formula; space group; case; lab value; theory; remark; result
Al₂Mn₃Si₄; C2; double counting: fixed, kelvin: 600; -; PBEsol+DMFT at 600 K with a fixed double counting, paramagnetic; -; "paramagnetic DMFT band gap 0.0 eV; effective mass enhancement from dynamical mean-field theory 1.6; DMFT Sommerfeld coefficient Cel/T per formula unit 26.3 mJ/(mol K²); largest long-lived local moment along one axis in paramagnetic DMFT 0.5 μ_B; maximum DMFT instantaneous local moment √⟨m_z²⟩ 1.90 μ_B"
Y₂AsP; P4/mmm; -; -; DFT-LDA; -; average volume per atom 22 Å³ per atom
Be₃NiMn₂; P6₃/mmc; -; -; DFT (PBE); -; "theoretical density 5.61 g cm⁻³; energy relative to the most stable decomposition products 21 meV atom⁻¹; atomisation energy per atom 4.22 eV/atom; N(EF) 0.16 per eV per atom"
Al₂CuNi; P4/mmm; -; -; DFT (PBEsol); -; E_form -0.5 eV/atom
MoMn2FeAs2; P-4m2; double counting: fixed, kelvin: 600; -; PBEsol+DMFT at 600 K with a fixed double counting, paramagnetic; -; "paramagnetic DMFT band gap 0.0 eV; largest long-lived local moment along one axis in paramagnetic DMFT 3.5 μ_B; maximum DMFT instantaneous local moment √⟨m_z²⟩ 3.63 μ_B"
Fe₂CaSi₂; I4/mmm; -; -; r2SCAN meta-GGA; -; "theoretical density 4.42 g cm⁻³; N(EF) 0.40 per eV per atom"
fcc elemental lead; -; -; volume 30.32 Å³/atom (diffraction); DFT (PBE); -; average volume per atom 32 Å³ per atom
SnSr₃H₂; Cmcm; -; -; r2SCANh; -; average volume per atom 27 Å³ per atom
AlInAu₂Th₂; P4̄m2; -; -; PBEsol, Reuss's bound at 300 K; -; BR (300 K, PBEsol) 99 GPa
MnBa₃S₅; P6₃/m; -; -; r2SCAN+rVV10; -; "theoretical density 4.61 g cm⁻³; energy relative to the most stable decomposition products 43 meV atom⁻¹; atomisation energy per atom 4.72 eV/atom"
CoLuTeO₆; P312; -; -; r2SCAN meta-GGA; -; net spin moment 0.0 μB per atom
TaHfC₂; P4/nmm; -; -; r2SCAN meta-GGA; without LO-TO splitting; highest-frequency Γ mode without LO–TO splitting 619 cm⁻¹